Simulation summary

Sc2Ti2O7 (Fd-3m), at 16 GPa by r²SCAN => calculated lowest direct bandgap 2.738 eV
orthorhombic SrZnO2(100) covered by orthorhombic TiSi(001) by r²SCAN+rVV10 (remark: this method failed a lab check: work of separation) => interfacial work of separation 1.38 J/m^2
hcp zirconium, NM calculation by r²SCAN => crystal density 6.45 g/cm³, cohesive energy per atom 5.68 eV/atom, electronic density of states at the Fermi level N(EF) 0.764 per eV per atom; vs measured: Zr (P63/mmc): cohesive energy 6.31 eV per atom (sublimation energy); Zr (hcp, P63/mmc): density 6.49 g/cm³ (298 K)
Ir2PtZn4 (Cmmm) by r²SCAN => calculated fundamental gap including spin–orbit effects 0.00 eV
Ag2HfS3 (Cmce) by GW (G0W0@r²SCAN) => calculated direct band gap 2.30 eV, quasiparticle weight at the valence band maximum 0.76, quasiparticle renormalization factor Z at the CBM 0.77, calculated fundamental gap including spin–orbit effects 1.96 eV, calculated Eg^dir (with SOC) 2.29 eV
CsTaCl6 (cesium hexachlorotantalate(V)) (C2/c) by r²SCAN+rVV10 => ⟨V_Bader⟩(Cs) 35.8 Å3, ⟨V_Bader⟩(Ta) 10.7 Å3, ⟨V_Bader⟩(Cl) 29.8 Å3
Pt3Si (Pnma), (011) slab, outermost layer Pt, subsurface PtSi by r²SCAN => surface energy per unit area 1.51 J/m^2
full-Heusler Co2MnAl, (210) slab by r²SCAN => surface energy per unit area 2.41 J/m^2
chalcopyrite AgGaSe2 (I-42d) by N12 => volume per atom 24.6 Å³/atom; vs measured: volume 24.26 Å³/atom (diffraction)
CaCoP2O7 (P-1), (001) surface, ending in O over O and CaP, from the bulk band edges by r²SCAN+U => VBM depth below vacuum 7.89 eV
Y3Ag2Zn9 (Immm) by r²SCAN => unscreened free-carrier plasma energy ħω_p 3.99 eV, minimum Drude plasma frequency over polarization directions 3.35 eV, lowest-energy plasmon 13.04 eV, −ε′/ε″ (633 nm) 0.55, αs (opaque sample) 34 %, VLT (10 nm film) 27 %
HgNO2 (mercury(I) nitrite) (P21/c) by r²SCAN+D4 => formation energy per atom -0.22 eV/atom
In2Al3As3Bi2 (Imm2) by HSE06 => calculated Eg 0.22 eV
In3GaTe2Se2 (R3m), shear strain of +0.75% between the [1-100] and [11-20] directions by PET-MAD-S 1.6+D3(BJ) (machine-learned potential) (remark: without LO-TO splitting) => highest optical phonon frequency at Γ 248 cm⁻¹
CuInSiS4 (I-4), Sn_In by r²SCAN with HSE06 band edges => no. of unpaired e⁻ (charge +1) 0.00, no. of unpaired e⁻ (charge 0) 1, no. of unpaired e⁻ (charge -1) 0.00
amorphous WO3, interstitial Na by HSE06 (remark: this method failed its lab check; a learned potential made the glass; the carrier often lies away from the defect) => site-to-site standard deviation of the ε(+1/0) transition level relative to the valence band maximum 0.18 eV
Sc16HfGe15O56 (R-3m) by HSE06 => calculated Eg 5.48 eV
SrAu4GaAl8 (P4mm) by r²SCAN => Sr 4d partial density of states at the Fermi level per eV per Sr atom 0.33, Au 5d partial density of states at the Fermi level per eV per Au atom 0.061, Ga 4s partial density of states at the Fermi level per eV per Ga atom 0.027, Ga 4p partial density of states at the Fermi level per eV per Ga atom 0.36, Al 3p partial density of states at the Fermi level per eV per Al atom 0.31
Cs2CoSeSF (Cm) by PET-OMat-S+D3(BJ) (machine-learned potential) => isotropic shear modulus μ (Hill approximation) 24.80 GPa, Hill-averaged Young's modulus 63.50 GPa, νH 0.280, longitudinal wave speed cL in a polycrystal 3.850 km s⁻¹, aggregate shear-wave velocity VS 2.127 km s⁻¹, Debye temperature (elastic) 248.3 K
RbW4O12 (Im-3m) by r²SCAN => formation energy per atom -2.27 eV/atom
ZrTiNb2Si8 (C222) by LDA => calculated Eg 0.00 eV
LiBaGaP2 (C2/m) by r²SCAN => formation energy per atom -0.94 eV/atom
B3 magnesium selenide, shear strain of +2.25% between the [001] and [110] directions by HSE06 => effective mass of electrons 0.20 m0
Y2ZnMnO6 (P21/c) by r²SCAN+U => opposite-spin valence band edge below the VBM 0.03 eV, width of the fully spin-polarized energy window above the CBM 0.95 eV
KTlRuF6 (I-4m2) by r²SCAN => volume per atom 16.7 Å³/atom
Mg6AgIn5 (Cmmm) by r²SCAN => mean Bader charge on magnesium atoms 1.45 e, mean Bader charge on silver atoms -1.48 e, mean Bader charge on indium atoms -1.44 e
chalcopyrite silver indium ditelluride by r²SCAN+rVV10 => percent expansion of the a axis for 1% volume expansion 0.34, Δc/c0 in percent at a ΔV/V0 of 1% 0.33
moganite (silicon dioxide), C_O, Wyckoff site 8f, x = 0.21, y = 0.43, z = 0.69 by HSE06 (remark: further charges may be stable) => (4+/2+) charge transition level above the VBM 1.11 eV, (4+/2+) charge transition level below the CBM 6.67 eV, (2+/0) charge transition level below the CBM 6.22 eV, (0/-) charge transition level above the VBM 5.02 eV, (0/-) charge transition level below the CBM 2.75 eV
Pt2TiPdSiGe (P4mm) by PET-OMat-S (machine-learned potential) => E_mix (ref. Pt2Pd2SiGe and Pt2Ti2SiGe, both P4mm) 111.1 meV atom⁻¹
Cs2TiBr6 (Fm-3m) by r²SCAN+rVV10 => per-atom electron population of the occupied Cs(5p) states 6.0, occupied Cs 5p band center relative to the valence band maximum -6.52 eV, per-atom electron population of the occupied Ti(3d) states 2.5, per-atom electron population of the occupied Br(4p) states 5.5, occupied Br 4p band center relative to the valence band maximum -1.46 eV
K2MnSe2S (P-1) by r²SCAN+rVV10 => shortest Mn–S distance 2.20 Å, shortest Mn–Se distance 2.27 Å, shortest K–Se distance 3.29 Å
tetrahedral lithium iron dioxide, T = 300 K by r²SCAN+U => a-axis lattice thermal conductivity 18 W/(m K), b-axis lattice thermal conductivity 18 W/(m K), κ_lat (c axis) 20 W/(m K)